DFT results

When CaGe (No. 63) is calculated with BLYP, the density of states within about 0.2 eV of the Fermi energy is 0.389 states/eV per atom.
We ran DFT (PBE) on LiCo₂SnO₆ (No. 12) and found that its density is 4.73 g/cm^3, its energy relative to competing phases is 103 meV per atom, its cohesive energy is 4.63 eV per atom and its total DOS at the Fermi energy is 0.53 per eV per atom.
We ran r²SCAN+rVV10 on MnBrCl (No. 12) and found that its exfoliation energy per unit area without the van der Waals term is 1.9 meV/Å^2.
Experiment gives CoAsS (Pca21) a volume of 14.49 Å³/atom (diffraction). When CoAsS (P213) is calculated with DFT-LDA, the V/N is 14 Å^3/atom.